Experimental results

- MgO (Fm-3m, Z = 4, diffraction): unit cell volume (measured) 74.74 Å³
- Ba5V5O14 (P-3m1, 24 atoms per cell, powder, Guinier XRD): unit cell volume (measured) 344.2 Å³
- InAs (F-43m, 8 atoms per cell, single crystal): unit cell volume (measured) 227 Å³
- AgGaP2Se6 (P-31c, Z = 2, diffraction): unit cell volume (measured) 468.8 Å³
- PdHg (potarite, tetragonal, P4/mmm, Z = 1): unit cell volume (measured) 33.8 Å³
- KCd4P3 (R-3m, hexagonal axes, 24 atoms per cell, 200 K, diffraction): unit cell volume (measured) 580.7 Å³
- Ce2In8Rh (P4/mmm, 11 atoms per cell, 298 K, diffraction): unit cell volume (measured) 266.8 Å³
- LiH2NO3 (P21/c, 28 atoms per cell, diffraction): unit cell volume (measured) 294.8 Å³
- Ba2LuTaO6 (Fm-3m, 40 atoms per cell, diffraction): unit cell volume (measured) 587.6 Å³
- InGaS3 (P61, Z = 6, single crystal, 100 K, single-crystal X-ray diffraction): unit cell volume (measured) 682.7 Å³
- TlErTe2 (α-NaFeO2 type, R-3m, hexagonal axes, 12 atoms per cell): unit cell volume (measured) 412 Å³
- Cs2SnCl6 (Fm-3m, 36 atoms per cell): unit cell volume (measured) 1119 Å³
- CeO2 (Fm-3m, 12 atoms per cell, powder X-ray diffraction): unit cell volume (measured) 159.4 Å³
- GaMo4Se8 (F-43m, Z = 4, 100 K, diffraction): unit cell volume (measured) 1050 Å³
- Cu2V2O7 (alpha, orthorhombic, Fdd2, Z = 8, powder XRD): unit cell volume (measured) 1119 Å³
- Rb2CrO4 (Pnma, Z = 4, 293 K, diffraction): unit cell volume (measured) 516.5 Å³
- Au2Pb (cubic Laves phase, Fd-3m, Z = 8, 300 K, powder X-ray diffraction): unit cell volume (measured) 495.1 Å³
- H10C5N2O2 (P212121, Z = 4, 100 K, diffraction): unit cell volume (measured) 583.7 Å³
- SrPd5 (alloy, P6/mmm, 6 atoms per cell): unit cell volume (measured) 112 Å³
- Cu2Se (high-temperature cubic, Fm-3m, Z = 4, 443 K): unit cell volume (measured) 199.2 Å³
- Al2PdCl8 (P21/c, 22 atoms per cell, diffraction): unit cell volume (measured) 626 Å³
- CdS (zincblende, F-43m, Z = 4, 300 K): unit cell volume (measured) 196.2 Å³
- Hf (hexagonal, P63/mmc, 2 atoms per cell): unit cell volume (measured) 45.28 Å³
- Pr5Rh4Sn10 (Sc5Co4Si10 type, P4/mbm, Z = 2): unit cell volume (measured) 908.5 Å³